crystal	symmetry	case	functional	remark	result	observed
ZrO₂	P4₂/nmc, #137	[001]–[110] shear strain: +1.5%	PET-OMat-S (machine-learned potential)	-	energy relative to the unstrained cell 0.168 meV/atom; shear stress 0.293 GPa	-
BaNiAuP	P4/nmm, #129	-	r²SCAN	-	unscreened plasma energy of free electrons 4.49 eV; least unscreened plasma energy over polarisations 1.57 eV; lowest plasmon 10.97 eV; plasmonic quality −ε1/ε2 at 633 nm 0.17; sunlight absorbed by an opaque piece 46 %; daylight through a 10 nm film 44 %	-
Y₂FeC	Immm, #71	-	r²SCAN+rVV10	-	elastic constant (C11) 146 GPa; elastic constant (C12) 16.1 GPa; elastic constant (C13) 40.1 GPa; elastic constant (C22) 259 GPa; elastic constant (C23) 25.3 GPa; elastic constant (C33) 92.2 GPa	-
Ruddlesden-Popper K₃Mn₂F₇	-	-	r²SCAN+U shifted to the HSE06 gap	-	onset of direct absorption at 1 per μm 6.53 eV; theoretical onset above band gap 1.55 eV; onset of direct absorption at 10 per μm 7.71 eV; direct absorption at 589 nm 0.00 per μm; efficiency of an ideal solar cell 0.5 μm thick by direct absorption 0.0 %	-
Cu₂GeS₃	Imm2, #44	-	r²SCAN	-	mean absorption of a small sphere in water from 400 to 700 nm 7.7 μm² per μm³	-
Ti₂Pd₂Zn₃	C2/m, #12	-	r²SCAN	-	states at the Fermi level 0.35 per eV per atom	-
Y3Co2Sn3	C2/m	(010) surface, 4.3 Å film	r²SCAN	-	work function 4.13 eV	-
Ti4Al5	I4/mmm	-	r²SCAN with the coupling to phonons	-	Sommerfeld coefficient γ in r2SCAN, with any correction for spin-orbit coupling 24.81 mJ/(mol K²)	-
Au₂Zn₂In	P4/mbm, #127	-	PET-OMat-S (machine-learned potential)	-	shear modulus (Hill average) 16.68 GPa; Young's modulus (Hill average) 46.83 GPa; elastic constant C11 90.44 GPa; elastic constant C12 76.48 GPa; elastic constant C13 68.81 GPa; elastic constant C33 124.7 GPa	-
RbNaHfTeO₆	F4̄3m, #216	(110) slab	r²SCAN+rVV10	-	surface energy 1.82 J/m²	-
Sr₂FeCrAsO₃	P4/nmm, #129	absolute temperature 300 K	r²SCAN	-	median speed (heat carriers along the worst direction) 2.2 km/s; median lifetime (heat carriers along the worst direction) 33 ps	-
CaAgGa4	Cmcm	-	r²SCAN	-	states at the Fermi level per eV per atom of its element (Ca 3d) 0.21; states at the Fermi level per eV per atom of its element (Ag 4d) 0.052; states at the Fermi level per eV per atom of its element (Ga 4s) 0.067; states at the Fermi level per eV per atom of its element (Ga 4p) 0.21	-
Pt₁₂Si₅	I4/m, #87	-	r²SCAN	-	mean Bader basin volume (Pt) 17.5 Å³; mean Bader basin volume (Si) 8.1 Å³	-
Ca₂Pt₃	Cmce, #64	-	r²SCAN	-	mean Bader basin volume (Ca) 13.5 Å³; mean Bader basin volume (Pt) 26.1 Å³	-
YCr(BO₃)₂	R3̄, #148	-	r²SCAN+U	-	isochoric specific heat at 298 K 0.598 J/(g K)	-
EuSn	Cmcm, #63	-	r²SCAN	-	elastic constant (C44) 16.8 GPa; elastic constant (C55) 44.3 GPa; elastic constant (C66) 16.0 GPa	-
RbDyS2	R-3m	Cl on S's site	r²SCAN+rVV10 with HSE06 band edges	4f levels left out	transition level above valence band (+1/0) 3.13 eV; transition level below conduction band (+1/0) 0.06 eV	-
Cs₂IrOCl₅	Cmcm, #63	-	r²SCAN	-	formation energy -1.42 eV per atom	-
SrAgSeF	P4/nmm, #129	-	r²SCAN	-	shear modulus 28.7 GPa; Young's modulus 74.2 GPa; Poisson ratio 0.29; density 6.04 g/cm³; hydrostatic bulk modulus 58.3 GPa; universal anisotropy index 0.35	-
EuFe2Cl8	P2/c	-	r²SCAN+U+rVV10	-	electrons per atom (filled shells, Eu 5d) 1.3; electrons per atom (filled shells, Eu 4f) 6.8; band centre from the valence band top (filled shells, Eu 4f) -0.14 eV; electrons per atom (filled shells, Fe 3d) 5.9; band centre from the valence band top (filled shells, Fe 3d) -7.17 eV; electrons per atom (filled shells, Cl 3p) 5.5	-
ordered W₀.₅Mo₀.₅N₂	P2₁2₁2₁, #19	-	r²SCAN	-	density 7.72 g/cm³; cohesive energy 5.69 eV/atom	-
ordered Cd₀.₂₅Zn₀.₇₅O	P4̄m2, #115	(001) plane strained biaxially by -1.5%	WC	doubtful: the gap is so narrow that the bands may be crossed or inverted	theoretical band gap 0.14 eV	Cd0.25Zn0.75O (alloy, P63mc): band gap = 2.46 eV (film, near-band-edge luminescence)
Pb₂VO₂F₅	P1̄, #2	mobile holes (h⁺)	r²SCAN with spin–orbit coupling	-	Seebeck coefficient at 900 K (doping 1e+18 per cm³) 761 μV/K; Seebeck coefficient at 900 K (doping 1e+19 per cm³) 563 μV/K; Seebeck coefficient at 900 K (doping 1e+20 per cm³) 365 μV/K; Seebeck coefficient at 900 K (doping 1e+21 per cm³) 168 μV/K	-
P4̄m2 AlInAs₂(001) [zincblende (100)]/F4̄3m GaP(100)	-	-	r²SCAN+rVV10	-	work of separation 0.90 J/m²; shortest distance across 2.40 Å; interface dipole -0.24 eV	-
MnTaSe4	C2/m	-	r²SCAN+rVV10	-	states at Fermi level with spin-orbit coupling 0.30 per eV per atom	-
Cu₃Fe₄CmO₁₂	Im3̄, #204	-	r²SCAN+U	-	nearest neighbours (Cu–O) 1.86 Å; nearest neighbours (Fe–O) 2.00 Å; nearest neighbours (Cm–O) 2.61 Å	-
WVPd₄	P4/mmm, #123	-	PET-OMat-S (machine-learned potential)	-	bulk modulus 181 GPa	-
C₂₆H₄₈Cl₂P₂Pd	P1, #1	-	r²SCAN+rVV10	-	energy above hull 45 meV/atom; cohesive energy 4.34 eV/atom; density 1.50 g/cm³	-
TiSnCl₆	C2/m, #12	-	r²SCAN+rVV10	-	electron mass (along [101]) 0.46 m_e; electron mass (at 3° from [10−1]) 13 m_e; electron mass (along b) 20 m_e	-
chalcopyrite MgGeAs₂	-	at p = 0.5 GPa	AK13	-	hole mass (harmonic mean over directions) 0.312 m_e	-
CuHf₂Sb₃	P4̄m2, #115	-	HSE06	-	theoretical band gap 0.00 eV	-
AgAsS	Pnma, #62	-	HSE06	-	theoretical least direct gap 0.71 eV; density 5.02 g/cm³; energy above competing phases 10 meV/atom	-